cementite (Fe3C): calculated and measured properties

Bulk modulus. Measurements give 174 GPa (powder, 295 K, X-ray diffraction in a diamond anvil cell), 179.4 GPa (cementite, 300 K, ferromagnetic state, equation of state fit) and 168 GPa (cementite, powder, 298 K, XRD compression). Calculations give 219 GPa with optB86b-vdW, 204 GPa with rVV10, 227 GPa with PBEsol, Reuss's bound at 300 K, on the crystal relaxed again in that and 226 GPa with revPBE+D3.

Net moment. Experiment gives 1.2 μB (saturation moment per atom, cementite, 291 K, average per Fe atom at 18 C). Calculations give 1.33 μB/atom with rev-vdW-DF2, 1.728 μB/atom with r²SCAN+D4, 2.365 μB/atom with r²SCAN0, 1.448 μB/atom with vdW-DF2, 1.745 μB/atom with r2SCAN meta-GGA, 1.35 μB/atom with revPBE+D3, 1.345 μB/atom with rVV10, 1.38 μB/atom with DFT (PBE), 2.103 μB/atom with HSE06 hybrid DFT, 1.725 μB/atom with r²SCAN+rVV10, 1.308 μB/atom with vdW-DF-cx, 1.222 μB/atom with DFT (PBEsol), 2.04 μB/atom with HSEsol and 1.433 μB/atom with BLYP.

Band gap. Experiment gives 0 eV (a metal, no gap). Calculations give 0.00 eV with DFT (PBE), 0.00 eV with r2SCAN meta-GGA, 0.00 eV with LAK, 0.00 eV with HSE06 hybrid DFT, 0.00 eV with RPBE, 0.00 eV with r²SCAN+rVV10, 0.00 eV with PBEsol+DMFT, 0.00 eV with DFT (PBEsol), 0.00 eV with WC and 0.00 eV with rSCAN.